Simulation summary

At the r2SCAN+rVV10 level, tetragonal SrSnF4 (space group No. 129) shows a modulus of rigidity (G) of 17.9 GPa, an E of 46.3 GPa, a transverse contraction ratio of 0.29, a density ρ of 5.10 g/cm^3, a bulk modulus of elasticity of 33.4 GPa and an elastic anisotropy (universal index) of 3.4.
At the r²SCAN level, Ti5Pt4Ga (space group P4/mmm) shows a modulus of rigidity (G) of 96.0 GPa, an E of 245 GPa, a transverse contraction ratio of 0.28, a density ρ of 11.7 g/cm^3, a bulk modulus of elasticity of 184 GPa and an elastic anisotropy (universal index) of 0.70.
According to r2SCAN+rVV10, monoclinic Eu2CBi (space group No. 9) has a modulus of rigidity (G) of 23 GPa and an E of 57 GPa.
According to r²SCAN, hexagonal YScO3 (yttrium scandate) (space group No. 185) has a modulus of rigidity (G) of 76.1 GPa, an E of 197 GPa, a transverse contraction ratio of 0.30, a density ρ of 4.52 g/cm^3, a bulk modulus of elasticity of 162 GPa and an elastic anisotropy (universal index) of 0.12. Experimentally, YScO3 (perovskite, Pnma) has a density of 4.931 g/cm³ (from unit-cell volume).
At the r²SCAN level, tetragonal NbNi9Si2 (space group No. 123) shows a modulus of rigidity (G) of 108 GPa, an E of 281 GPa, a transverse contraction ratio of 0.30, a density ρ of 8.55 g/cm^3, a bulk modulus of elasticity of 235 GPa and an elastic anisotropy (universal index) of 0.38.
According to r²SCAN, hexagonal LaPt3Cu2 (space group No. 191) has a modulus of rigidity (G) of 71.0 GPa, an E of 186 GPa, a transverse contraction ratio of 0.31, a density ρ of 13.6 g/cm^3, a bulk modulus of elasticity of 167 GPa and an elastic anisotropy (universal index) of 0.11.
According to r²SCAN, tetragonal Sc2IrPt (space group No. 123) has a modulus of rigidity (G) of 56.6 GPa, an E of 152 GPa, a transverse contraction ratio of 0.35, a density ρ of 11.6 g/cm^3, a bulk modulus of elasticity of 165 GPa and an elastic anisotropy (universal index) of 0.34.
At the r²SCAN level, ZrSiO4 (space group P2/c) shows a modulus of rigidity (G) of 119 GPa and an E of 305 GPa. Measurements on ZrSiO4 (zircon, I41/amd) find a shear modulus of 108.92 GPa (single crystal, 298 K, Hill average from single-crystal elastic constants, ultrasonic pulse) and a Young's modulus of 206 GPa.
According to r2SCAN+U, rhombohedral Ni3TeO6 (nickel orthotellurate) (space group No. 146) has a modulus of rigidity (G) of 86.5 GPa, an E of 224 GPa, a transverse contraction ratio of 0.29, a density ρ of 6.36 g/cm^3, a bulk modulus of elasticity of 181 GPa and an elastic anisotropy (universal index) of 0.02.
According to r²SCAN, tetragonal ZnBeTe2 (space group No. 115) has a modulus of rigidity (G) of 32 GPa and an E of 81 GPa.
According to r²SCAN, Sr3NbO6 (space group P21/c) has a modulus of rigidity (G) of 44.6 GPa, an E of 117 GPa, a transverse contraction ratio of 0.31, a density ρ of 4.92 g/cm^3, a bulk modulus of elasticity of 104 GPa and an elastic anisotropy (universal index) of 0.39.
According to r²SCAN, orthorhombic Pt3Si (space group No. 62) has a modulus of rigidity (G) of 49 GPa and an E of 136 GPa.
According to r2SCAN+U, monoclinic CsFeO2 (space group No. 4) has a modulus of rigidity (G) of 21 GPa and an E of 54 GPa.
At the r²SCAN level, monoclinic MgMn6GaGe5 (space group No. 8) shows a modulus of rigidity (G) of 60.6 GPa, an E of 145 GPa, a transverse contraction ratio of 0.19, a density ρ of 6.66 g/cm^3, a bulk modulus of elasticity of 75.1 GPa and an elastic anisotropy (universal index) of 0.19.
At the r²SCAN level, beta-copper pyrovanadate (space group No. 15) shows a modulus of rigidity (G) of 30.3 GPa, an E of 80.7 GPa, a transverse contraction ratio of 0.33, a density ρ of 3.87 g/cm^3, a bulk modulus of elasticity of 70.0 GPa and an elastic anisotropy (universal index) of 2.5. As measured, Cu2V2O7 (C2/c) has a density of 3.86 g/cm³ (β (ziesite), measured specific gravity, synthetic) and a bulk modulus of 53.9 GPa (single crystal, single-crystal X-ray diffraction in helium).
At the r²SCAN level, tetragonal YVMnSi2 (space group No. 119) shows a modulus of rigidity (G) of 61.0 GPa, an E of 153 GPa, a transverse contraction ratio of 0.25, a density ρ of 4.95 g/cm^3, a bulk modulus of elasticity of 102 GPa and an elastic anisotropy (universal index) of 1.3.